Q: What does r²SCANh give for 6H-ZnS (at 4.5 GPa)?
A: The calculated band gap is 3.68 eV.
Experimentally, ZnS (6H, P63mc) at ambient pressure has a band gap of 3.84 eV.

Q: What does HSE06 hybrid DFT give for alpha-CF4 (C2/c)?
A: The calculated band gap is 11.81 eV.

Q: What does HSE06 hybrid DFT give for SnCaTe2 (P4/mmm)?
A: The calculated band gap is 0.65 eV.

Task: estimate the r2SCAN meta-GGA result for InAgCd2S4 (Cm).
Answer: calculated band gap 0.57 eV

Task: estimate the DFT (PBEsol) result for Cd5Be3S7Te (Cm).
Answer: calculated band gap 1.35 eV

Task: estimate the HSE06 hybrid DFT result for CoNiY2O6 (R-3).
Answer: calculated band gap 1.75 eV

Task: estimate the r²SCAN+U result for Rb2VO8P2 (P212121).
Answer: calculated band gap 2.66 eV

Task: estimate the r²SCANh result for Sn2Ca6O (Fm-3m).
Answer: calculated band gap 0.86 eV

Q: What does HSE06 hybrid DFT give for Fe2RuCa3O9 (P4/mmm) (on the lattice of Sr3RuFe2O9)?
A: The calculated band gap is 0.00 eV.

Q: What does DFT (PBEsol) give for AlSc2YN4 (R-3m) (at 3 GPa) (remark: doubtful: the gap is so narrow that the bands may be crossed or inverted)?
A: The calculated band gap is 0.04 eV.

Q: What does r²SCAN+rVV10 give for a two-dimensional structure of TaZrHfS6 (-1.2% biaxial strain in its plane)?
A: The calculated band gap is 0.00 eV.

Q: What does r²SCAN+D3(BJ) give for WSnS3Se (C2/m)?
A: The calculated band gap is 0.00 eV.

Task: estimate the r2SCAN meta-GGA result for PtPdNb2 (Cmmm).
Answer: calculated band gap 0.00 eV

Task: estimate the r²SCANh result for HgCu2GeSeS3 (Cm).
Answer: calculated band gap 0.85 eV

Task: estimate the HSE06 hybrid DFT result for ZnK2Te2 (Ibam).
Answer: calculated band gap 2.89 eV
In experiments on ZnK2Te2 (Ibam), the band gap is 3.0 eV (powder, optical).

Task: estimate the DFT-LDA result for Cu4CdCaO6 (Pmm2) (+3% biaxial strain in the (100) plane).
Answer: calculated band gap 0.00 eV

Task: estimate the HSE06 hybrid DFT result for RbCrP2Se7 (C2).
Answer: calculated band gap 2.34 eV

Task: estimate the HSE06 hybrid DFT result for MgSn(AsO4)2 (C2/m).
Answer: calculated band gap 3.68 eV

Task: estimate the HSE06 hybrid DFT result for SnPb5Se6 (C2/m).
Answer: calculated band gap 0.45 eV

Q: What does HSE06 hybrid DFT give for K3CeU2Se6 (C2/m)?
A: The calculated band gap is 1.02 eV.

Task: estimate the HSE06 hybrid DFT result for AlNiMg14O16 (P4/mmm).
Answer: calculated band gap 1.80 eV

Q: What does LC-ωPBE give for Al2In2Au2AgCuTe8 (C2)?
A: The calculated band gap is 5.33 eV.

Q: What does SCAN give for Tl3CuAs2Se2 (P-4m2)?
A: The calculated band gap is 0.00 eV.

Task: estimate the GW (G0W0@r²SCAN) result for Ca3Al2As4 (C2/c).
Answer: calculated band gap 2.21 eV